Simulation summary

crystal, space group, case, method, remark, calculated bandgap energy [eV], observed
SnGeSSe, R3m, at 1.5 GPa, HSE06, -, 0.40, -
NaTcH2Cl8, C2/m, -, r2SCAN+rVV10, -, 0.00, -
rhombohedral V2CGe, #160, "(11-20) slab, 5.9 Å thick layer", HSE06, -, 0.00, "bulk V2CGe (MAX phase, P63/mmc): band gap 0 eV (a metal, no gap)"
orthorhombic CoNi3Cu2Sn2, #69, -, HSE06, -, 0.00, -
tetragonal Al2Se2Te, #109, -, B1WC, -, 3.39, -
Ti2N, P63/mmc, -, HSE12s+SOC, -, 0.00, -
GaBP2, P3m1, -, WC, doubtful: the gap is so narrow that the bands may be crossed or inverted, 0.05, -
monoclinic LaYO3, #11, -, PBEsol, -, 3.94, -
triclinic C17H12FNO, #2, -, HSE06, -, 3.51, -
RuAl2, P6222, -, HSE06, -, 0.69, "RuAl2 (Fddd): band gap 0.3 eV (polycrystal, 95% dense, Arrhenius fit of resistivity above 500 K)"
orthorhombic Zr2VN3, #71, -, LDA, -, 0.00, -
TlGaP2, I-42d, -, HSE06, -, 0.98, -